Simulation summary

Task: estimate the r2SCAN+U+rVV10 result for MgInTiCl6 (Cc).
Answer: calculated bandgap energy 1.64 eV

Task: estimate the r2SCANh result for Sr3Lu2O5Te (P4/mmm).
Answer: calculated bandgap energy 3.24 eV

Q: What does HSE06 hybrid DFT give for Rb2LaNpSe4 (P2/m)?
A: The calculated bandgap energy is 1.77 eV.

Task: estimate the HSE06 hybrid DFT result for Na2TlBO3 (Pmmn).
Answer: calculated bandgap energy 3.71 eV

Task: estimate the r2SCAN+D4 result for Bi2As2Se3 (R-3m).
Answer: calculated bandgap energy 0.00 eV

Task: estimate the HSE06 hybrid DFT result for wulfenite (PbMoO4) (I41/a).
Answer: calculated bandgap energy 3.74 eV

Task: estimate the HSE06 hybrid DFT result for C12H12N2O8U (P-1).
Answer: calculated bandgap energy 4.01 eV

Q: What does WC give for ordered W0.25Mo0.75S1.5Se0.5 (Imm2) (at 2 GPa)?
A: The calculated bandgap energy is 0.71 eV.

Q: What does r2SCAN meta-GGA give for Ti4Ru7As6 (Im-3m)?
A: The calculated bandgap energy is 0.00 eV.

Task: estimate the HSE06 hybrid DFT result for Ag2HgSeCl2 (Cmc2_1).
Answer: calculated bandgap energy 2.24 eV

Q: What does HSE06 hybrid DFT give for CuCm2O4 (I4/mmm)?
A: The calculated bandgap energy is 1.49 eV.

Task: estimate the SOGGA result for BeCu2GeS4 (I-42m).
Answer: calculated bandgap energy 0.44 eV

Task: estimate the DD-RSH-CAM result for α-MgH2 (P4_2/mnm).
Answer: calculated bandgap energy 6.11 eV

Task: estimate the DFT (PBEsol) result for the (10-11) surface of Y2Se3 (R-3c) (11.7 Å film).
Answer: calculated bandgap energy 1.78 eV

Q: What does r2SCAN+rVV10 give for BaAgNbS4 (P2_1/m)?
A: The calculated bandgap energy is 1.98 eV.

Q: What does HSE06 hybrid DFT give for CuMgP2O7 (P-1)?
A: The calculated bandgap energy is 4.21 eV.

Task: estimate the HSE06 hybrid DFT result for zinc blende BeTe.
Answer: calculated bandgap energy 2.67 eV
As measured, it has a band gap of 2.8 eV.

Q: What does HSE06 hybrid DFT give for CdZn2S3 (Cc)?
A: The calculated bandgap energy is 2.78 eV.

Q: What does HSE06 hybrid DFT give for FeSi2 (P4_2/mnm) (on the lattice of FeGe2)?
A: The calculated bandgap energy is 1.01 eV.
Experiment gives unstrained FeSi2 (β, orthorhombic, Cmce) a band gap of 0.87 eV (298 K, direct).

Q: What does HSE06 hybrid DFT give for ZnSiO3 (Amm2)?
A: The calculated bandgap energy is 4.86 eV.

Task: estimate the HSE06 hybrid DFT result for Ca3BN3 (P6_3/m).
Answer: calculated bandgap energy 2.31 eV

Q: What does r2SCAN+rVV10 give for C3H3NOS2 (P2_1/c)?
A: The calculated bandgap energy is 2.68 eV.

Q: What does mBEEF give for ordered K0.5Rb0.5AlSi (P4mm)?
A: The calculated bandgap energy is 0.00 eV.

Task: estimate the HSE06 hybrid DFT result for a configurationally random alloy of Ni0.917Mg0.083Ta2O6 (P4_2/mnm).
Answer: calculated bandgap energy 4.42 eV

Task: estimate the HSE06 hybrid DFT result for Ba4Bi2O (I4mm).
Answer: calculated bandgap energy 1.07 eV

Q: What does TASK give for InGaZnO4 (R3m) (+1.5% biaxial strain in the (10-10) plane, other dimensions held)?
A: The calculated bandgap energy is 2.56 eV.
In experiments on unstrained InGaZnO4 (R-3m), the band gap is 3.27 eV (powder, optical gap).

Task: estimate the HISS result for B2 CoGa (Pm-3m) (+1.2% uniaxial strain along [001]).
Answer: calculated bandgap energy 0.00 eV

Q: What does HSE06 hybrid DFT give for InTaO3 (C2/m)?
A: The calculated bandgap energy is 2.42 eV.

Q: What does r2SCAN meta-GGA give for the (001) surface plane of LaNi4In6 (I-42m) (9.5 Å film)?
A: The calculated bandgap energy is 0.00 eV.

Q: What does optPBE-vdW give for GaAl2BP4 (Pm)?
A: The calculated bandgap energy is 1.13 eV.

Q: What does HSE06 hybrid DFT give for Ba2BiSbO2Te3 (Cm)?
A: The calculated bandgap energy is 1.40 eV.

Task: estimate the WC result for Ti3Ru (Immm).
Answer: calculated bandgap energy 0.00 eV